Task: estimate the r2SCAN+rVV10 result for C7H4O2SZn (space group C2/c, No. 15).
Answer: calculated minimum vertical gap between the valence and conduction bands 2.93 eV

Q: What does HSE give for Sm3DyN4 (space group Pm-3m, No. 221) (remark: 4f levels left out)?
A: The calculated minimum vertical gap between the valence and conduction bands is 0.69 eV.

Q: What does HSE give for BaAgP (space group P63/mmc)?
A: The calculated minimum vertical gap between the valence and conduction bands is 1.18 eV and the calculated band gap with SOC is 0.73 eV.

Q: What does HSE give for Ba5Bi2O9(O2) (space group C2, No. 5)?
A: The calculated minimum vertical gap between the valence and conduction bands is 2.66 eV, the calculated band gap with SOC is 2.70 eV and the calculated smallest direct gap including spin–orbit coupling (SOC) is 2.70 eV.

Q: What does QSGW with the vertex give for Ta3N5 (space group Cmcm) (on the r2SCAN structure)?
A: The calculated minimum vertical gap between the valence and conduction bands is 2.80 eV.

Task: estimate the HSE result for LuAu3O6 (space group C2/m).
Answer: calculated minimum vertical gap between the valence and conduction bands 2.72 eV

Q: What does HSE give for Rb2ThBr4Cl2 (space group C2/m)?
A: The calculated minimum vertical gap between the valence and conduction bands is 5.36 eV, the calculated band gap with SOC is 5.31 eV and the calculated smallest direct gap including spin–orbit coupling (SOC) is 5.31 eV.

Q: What does GW (G0W0@r2SCAN) give for ordered Sc0.25Al0.75N (space group Cm, No. 8)?
A: The calculated minimum vertical gap between the valence and conduction bands is 5.57 eV, the quasi-particle pole strength at the valence band top is 0.78 and the Z(CBM) is 0.82.

Q: What does HSE give for C15H11NO2S (space group P-1, No. 2)?
A: The calculated minimum vertical gap between the valence and conduction bands is 3.47 eV and the calculated band gap with SOC is 3.38 eV.

Task: estimate the HSE result for defect chalcopyrite ZnGa2S4 (space group I-4).
Answer: calculated minimum vertical gap between the valence and conduction bands 3.55 eV

Task: estimate the HSE result for KLiO (space group Cmce).
Answer: calculated minimum vertical gap between the valence and conduction bands 4.12 eV and calculated band gap with SOC 4.11 eV

Task: estimate the HSE result for K7O2BrCl2 (space group I4/mmm, No. 139).
Answer: calculated minimum vertical gap between the valence and conduction bands 2.16 eV and calculated band gap with SOC 2.15 eV

Task: estimate the HSE result for K11Cd2Sb5 (space group P-1, No. 2).
Answer: calculated minimum vertical gap between the valence and conduction bands 1.23 eV, calculated band gap with SOC 1.11 eV and calculated smallest direct gap including spin–orbit coupling (SOC) 1.11 eV

Task: estimate the r²SCAN result for InNb3O9 (space group P21).
Answer: calculated minimum vertical gap between the valence and conduction bands 3.40 eV

Q: What does HSE give for CaTi2SnO6 (space group Pmn21)?
A: The calculated minimum vertical gap between the valence and conduction bands is 2.07 eV.

Task: estimate the HSE result for Ba3Ge2As4 (space group C2/c).
Answer: calculated minimum vertical gap between the valence and conduction bands 1.18 eV and calculated band gap with SOC 1.16 eV

Task: estimate the HSE result for In4Sn3O12 (space group P-1, No. 2).
Answer: calculated minimum vertical gap between the valence and conduction bands 2.80 eV, calculated band gap with SOC 2.76 eV and calculated smallest direct gap including spin–orbit coupling (SOC) 2.80 eV
As measured, In4Sn3O12 (R-3) has an optical gap of 3.5 eV (rough estimate from transmission spectrum, degenerate n-type sputtered film, optical transmission). As measured, In4Sn3O12 (alloy, R-3) has an optical gap of 3.8 eV (film, UV absorption edge).

Task: estimate the HSE result for C8H8Br2N2OSTe (space group P-1, No. 2).
Answer: calculated minimum vertical gap between the valence and conduction bands 2.38 eV, calculated band gap with SOC 2.16 eV and calculated smallest direct gap including spin–orbit coupling (SOC) 2.37 eV

Q: What does HSE give for BaAgScTe3 (space group Cmcm)?
A: The calculated minimum vertical gap between the valence and conduction bands is 1.37 eV, the calculated band gap with SOC is 0.79 eV and the calculated smallest direct gap including spin–orbit coupling (SOC) is 1.12 eV.

Task: estimate the HSE result for AgIr(SO4)2 (space group C2/m, No. 12).
Answer: calculated minimum vertical gap between the valence and conduction bands 3.68 eV

Q: What does HSE give for Cu4ZnSi2S7 (space group Cc, No. 9)?
A: The calculated minimum vertical gap between the valence and conduction bands is 1.59 eV, the crystal density is 3.92 g cm⁻³ and the decomposition energy (negative if stable) is 19 meV/atom.

Task: estimate the r2SCAN+rVV10 result for CsNaAgI3 (space group P2_1/m, No. 11).
Answer: calculated minimum vertical gap between the valence and conduction bands 2.92 eV and calculated band gap with SOC 2.65 eV

Q: What does HSE give for La2P4O13 (lanthanum tetraphosphate) (space group C222_1, No. 20)?
A: The calculated minimum vertical gap between the valence and conduction bands is 7.39 eV and the calculated band gap with SOC is 7.35 eV.

Q: What does HSE give for Cs2Se3 (space group Cmc21)?
A: The calculated minimum vertical gap between the valence and conduction bands is 1.73 eV.